Simulation summary

K₂YPaSe₄ (P2/m) | r2SCAN+rVV10 | heat of formation -1.79 eV/atom
Ba₂Pd₄AuSn₃ (P4̄m2) | r2SCAN meta-GGA | unscreened intraband plasma energy 4.28 eV | unscreened plasma energy (minimum over polarisation directions) 2.71 eV | lowest plasmon frequency 10.89 eV | −Re(ε)/Im(ε) at a wavelength of 633 nm 0.61 | solar absorptivity of the opaque material 39 % | fraction of daylight transmitted by a 10-nm-thick film 44 %
yttrium oxybromide (P4/nmm) | r2SCAN+D3(BJ) | me* 0.65 m_e
half-Heusler LuNiSb, 121Sb Mössbauer resonance | r2SCAN meta-GGA | Sb Mössbauer isomer shift with respect to InSb 2.46 mm/s | antimony nuclear quadrupole coupling e²Qq 0.00 mm/s
Ca₂InNbO₆ (P2₁/c) | r2SCAN meta-GGA (remark: without LO-TO splitting) | highest phonon wavenumber at q = 0 (without LO–TO splitting) 774 cm⁻¹
Ca₃NiGa₂ (Pnma) | r2SCAN meta-GGA | mean atoms-in-molecules (AIM) charge on Ca 1.32 e | mean atoms-in-molecules (AIM) charge on Ni -1.11 e | mean atoms-in-molecules (AIM) charge on Ga -1.42 e
La₀.₅Y₀.₅InO₃/lanthanum scandate heterostructure grown on Ba₀.₅Sr₀.₅Zr₀.₅Sn₀.₅O₃(001) | a dielectric-dependent hybrid with spin–orbit coupling (remark: this method failed a lab check: barrier for electrons) | CBO (LaScO₃ relative to La₀.₅Y₀.₅InO₃) 1.31 eV
CaMnF₆ (R3̄) | r2SCAN+U and HSE06 | static relative permittivity 5.4
Zr6ZnO (P-1), (121) surface | r2SCAN meta-GGA | E_surf 1.63 J/m2
Nb6SnSb (Pm-3) | r2SCAN meta-GGA | n(Nb 4d) per atom summed over filled states 4.3 | occupied Nb 4d band centre relative to EF -1.75 eV | n(Sn 5s) per atom summed over filled states 1.2 | occupied Sn 5s band centre relative to EF -8.33 eV | n(Sn 5p) per atom summed over filled states 2.9 | occupied Sn 5p band centre relative to EF -3.08 eV
SrIn₃Ga₂ (Immm) | r2SCAN meta-GGA | electric field gradient Vzz at Sr 1.74 ×10²¹ V/m² | electric field gradient asymmetry η at the strontium nucleus 0.89 | magnitude of e²qQ/h at the Sr site 12.8 MHz | highest zero-field quadrupole resonance frequency of the Sr nuclei 1.99 MHz
uranium diarsenide (P4/nmm) | optB86b-vdW | cell volume per atom 20.8 Å³ per atom [experimental value: volume = 21.15 Å³/atom (diffraction)]
Sc₂ZrFe₉ (R3̄m) | r2SCAN meta-GGA | modulus of rigidity (G) 75.2 GPa | Young's modulus 189 GPa | lateral contraction ratio ν 0.26 | D_calc 6.67 g cm⁻³ | bulk modulus of elasticity 131 GPa | universal anisotropy factor AU 0.09
Ba₃Bi₆MgSe₁₃ (P2₁/m) | r2SCAN+rVV10 | calculated direct band gap 0.73 eV | calculated energy gap including spin-orbit interaction 0.39 eV
BaLaTi₂O₅ (P4/mmm) | HSE06 hybrid DFT | density of states within about 0.2 eV of the Fermi energy 0.301 states/eV per atom
aluminum niobate (F4̄3m), on the lattice of GaNbO4 | HSE06 hybrid DFT | lowest zone-centre optic mode frequency (negative when imaginary) 142.3 cm⁻¹
Cu₂MgGeTe₄ (I4̄2m), antimony substituting for germanium, in the growth that favours it most | r2SCAN+rVV10 with HSE06 band edges | charge-state +1 formation energy (EF at the VB maximum) 0.52 eV | charge-state 0 formation energy (EF at the VB maximum) 1.00 eV | charge-state -1 formation energy (EF at the VB maximum) 1.89 eV
1T-titanium disulfide (P3̄m1) | r2SCAN meta-GGA (remark: doubtful: the gap is so narrow that the bands may be crossed or inverted) | calculated VBM–CBM gap 0.14 eV [experimental value: optical gap = 0.7 eV (C6 (CdI2 type), 298 K, near-stoichiometric, slightly Ti-rich)]
AgZnAlF₆ (P3̄1c), at 300 K | r2SCAN meta-GGA | 50% quantile of the κL-weighted phonon frequency distribution for a 100 nm grain size 53 cm⁻¹ | 90% quantile of the κL-weighted phonon frequency distribution for a 100 nm grain size 220 cm⁻¹
FePt8 (I4/mmm) | r2SCAN meta-GGA | heat of formation -0.17 eV/atom
CaPtAs (I4₁md) | r2SCAN meta-GGA | mean vibrational wavenumber of the Ca sublattice 150 cm⁻¹ | mean vibrational wavenumber of the Pt sublattice 91 cm⁻¹ | mean vibrational wavenumber of the As sublattice 168 cm⁻¹
Cd(HSO4)2 (P21/c) | r2SCAN with spin–orbit coupling | spin splitting of the valence band 0.00 meV | valence-band spin-splitting coefficient α 0.00 eV Å | conduction-band spin splitting Δc 0.00 meV | linear spin-splitting coefficient of the conduction band 0.00 eV Å
C₂₀H₁₀O₁₈Sm₂ (P1̄) | r2SCAN+rVV10 | C44 24.4 GPa | C55 24.6 GPa | C66 41.4 GPa | C14 -6.5 GPa | C15 18.3 GPa | C16 -4.5 GPa
SrInAlTe₄ (I222) | r2SCAN meta-GGA | modulus of rigidity (G) 15 GPa | Young's modulus 37 GPa